Simulation summary

Calculations on tetragonal CoGa2Se4 (space group #121) with HSE06 yield a volume of 24.2 Å³/atom.
With r2SCAN, we obtain for Sr3Te4O11 (space group P-1) a volume of 16.8 Å³/atom. As measured, Sr3Te4O11 (P1) has a volume of 16.54 Å³/atom (diffraction).
Calculations on Mg2O(SO4) (space group Pnma) with r2SCAN+U+rVV10 yield a volume of 11.1 Å³/atom.
Calculations on RbSbCl4 (space group P21/c) with r2SCAN+rVV10 yield a volume of 29.3 Å³/atom.
Calculations on orthorhombic Zn2Sn (space group #44) with r2SCAN yield a volume of 19.5 Å³/atom.
Calculations on tetragonal Ra(OH)Cl·2H2O (space group #129) with r2SCAN+rVV10 yield a volume of 12.0 Å³/atom.
Calculations on hexagonal LiSmSn (space group #186) with r2SCAN yield a volume of 24.4 Å³/atom.
With r2SCAN, we obtain for Li25Zr12CN23 (space group P1) a volume of 10.0 Å³/atom.
With r2SCAN-L, we obtain for ZrTaV2Ge2 (space group P4mm) a volume of 16.0 Å³/atom.
Calculations on rhombohedral Na2CaGeCl6 (space group #146) (at a pressure of 1 GPa) with r2SCAN yield a volume of 24.9 Å³/atom.
Calculations on Ba3STeSe (space group P2/c) (2 + 2 superlattice) with PBEsol yield a volume of 36.3 Å³/atom.
With r2SCAN, we obtain for rhombohedral AISe (space group #166) a volume of 22.6 Å³/atom. As measured, AgInSe2 (I-42d) has a volume of 27.00 Å³/atom (diffraction).
Calculations on cubic antiperovskite Sr3PbO (-1% (110) biaxial strain) with PET-OMAD-S (machine-learned potential) yield a volume of 26.4 Å³/atom. Experiment gives unstrained Sr3PbO (Pm-3m) a volume of 27.32 Å³/atom (diffraction).
Calculations on tetragonal CmFeB (space group #129) with r2SCAN yield a volume of 16.1 Å³/atom.
With r2SCAN+rVV10, we obtain for orthorhombic Ca4BiNSe (space group #63) a volume of 24.9 Å³/atom.
With r2SCAN, we obtain for cubic Hf6Rh7Al16 (space group #225) a volume of 15.7 Å³/atom.
Calculations on tetragonal NaCa2AsO (space group #123) with MACE-MPA-0+D3(BJ) (machine-learned potential) yield a volume of 19.2 Å³/atom.
Calculations on K4Na2PAs (space group P-6m2) with r2SCAN yield a volume of 31.3 Å³/atom.
Calculations on monoclinic Mn3Al4 (space group #12) with r2SCAN yield a volume of 14.4 Å³/atom.
Calculations on cubic HfFe4Ir (space group #216) with r2SCAN yield a volume of 13.5 Å³/atom.
With SevenNet-0 (machine-learned potential), we obtain for Nb2Mo2CN2 (space group Imm2) a volume of 11.9 Å³/atom.
With r2SCAN, we obtain for orthorhombic K3AgO2 (space group #58) a volume of 22.2 Å³/atom. When K3AgO2 (P212121) is measured, the volume is 21.24 Å³/atom (diffraction).
With PBEsol, we obtain for tetragonal Li2HfPt2Ag (space group #123) a volume of 15.4 Å³/atom.
With r2SCAN, we obtain for orthorhombic BaCa2ZnS4 (space group #63) a volume of 24.2 Å³/atom.